Simulation summary

We ran r2SCAN on Cl1 Li4 N1 (space group R-3m) and found that its static k value is 9.0. We ran r2SCAN on alpha-PbO2-type SnO2 (space group Pbcn) (+0.8% biaxial strain in the (001) plane) and found that its static k value is 11.8. Experiment gives unstrained SnO2 (P42/mnm) a static permittivity of 9 (ceramic). When Mg1 Te2 Zn1 (space group P3m1) is calculated with r2SCAN and r2SCAN+rVV10, the static k value is 8.8. We ran PBEsol on LiScSn2O6 (space group R3) and found that its static k value is 14.6. We ran r2SCAN0 on cesium aluminate (space group Cmce) and found that its static k value is 7.3. When 3C-silicon carbide is calculated with r2SCAN+D3, the static k value is 9.8. Measurements on it find a static permittivity of 9.72. When Al1 F6 In1 (space group P-31c) is calculated with r2SCAN, the static k value is 5.6. When K5V3F14 (space group Cccm) is calculated with r2SCAN+U and HSE06, the static k value is 7.6. When Cd1 O4 Rb2 Zr1 (space group I-4) is calculated with r2SCAN, the static k value is 9.7. We ran r2SCAN on Ba2 La1 O6 Ta1 (space group R-3) and found that its static k value is 45.0. When Ba(La0.5Ta0.5)O3 (alloy) is measured, the static permittivity is 37 (ceramic, microwave frequency). When Fe1 Ge2 Li1 O6 (space group C2/c) is calculated with r2SCAN+U and HSE06, the static k value is 10.5. We ran r2SCAN on Be1 Ge1 Na2 S1 Se3 (space group P1) and found that its static k value is 9.4. When 6H-zinc selenide is calculated with r2SCAN, the static k value is 9.4. Experimentally, ZnSe (cubic, F-43m) has a static permittivity of 9.1 (300 K). We ran r2SCAN on Ba2 O21 Se2 Ta6 (space group C2/m) and found that its static k value is 26.8. When sodium bromate (space group P2_13) is calculated with RPBE, the static k value is 7.0. In the lab, it shows a static permittivity of 5.7 (298 K, at 1 kHz, constant stress). When La2 O4 (space group Immm) is calculated with r2SCAN, the static k value is 15.7. We ran r2SCAN on Mg1 Se5 Zn4 (space group P3m1) and found that its static k value is 8.8. We ran r2SCAN on Au5 O2 Rb7 (space group Immm) and found that its static k value is 9.2. When zinc metasilicate (space group Ibam) is calculated with r2SCAN, the static k value is 6.0. We ran r2SCAN on Sr2YSbO6 (space group R-3) and found that its static k value is 22.7. In the lab, Sr2YSbO6 (tetragonal) shows a static permittivity of 10.9 (at 1 MHz). When Be1 Se4 Zn3 (space group Pm) ((010) biaxial strain, ε∥ = +2.4%, ε⊥ = 0) is calculated with r2SCAN, the static k value is 9.5. When yttrium oxycarbonate (space group Cmcm) is calculated with r2SCAN, the static k value is 12.1. We ran r2SCAN on Ca2 O4 Zr1 (space group Pbam) and found that its static k value is 18.6. We ran r2SCAN on samarium arsenate (space group I4_1/amd) and found that its static k value is 9.1.